Crystal & Symmetry & Case & Method & Result & experiment \\
\hline
rock-salt ZnO & - & +0.5% [001] uniaxial strain & HSE06 & wavenumber of the lowest-lying optical phonon at the Brillouin zone centre (negative if imaginary) 217.6 cm⁻¹ & - \\
Hf3Zr5N8 & P3m1 & - & PBEsol & bulk modulus B 270 GPa & - \\
KRh2P2 & I4/mmm & - & r2SCAN & Rh 4d partial density of states at the Fermi level per eV per Rh atom 0.30; P 3p partial density of states at the Fermi level per eV per P atom 0.30 & - \\
MgSc8S4 & I4/m & - & r2SCAN & colour parameter L* 72; redness (a*) -2; color parameter b* 4; chroma in the CIE L*a*b* colour space 5 & - \\
TlSe-type TlS & - & - & r2SCAN+rVV10 & atomic volume 26 Å3/atom & volume 25.76 Å³/atom (diffraction) \\
Ni2Mo3O8 & P6_3mc & - & RPBE & a-axis lattice constant 5.812 Å; lattice constant c 10.121 Å & a = 5.747, c = 9.863 Å (15 K, neutron powder diffraction) \\
Ba3Au3In8 & C2/m & - & r2SCAN & D(EF) 0.47 per eV per atom & - \\
Pr2Ni2Sn(0 1 1) surface & Immm & a half layer of Sn termination above PrNi & r2SCAN & Δz of surface Sn (positive away from the slab center) -0.17 Å & - \\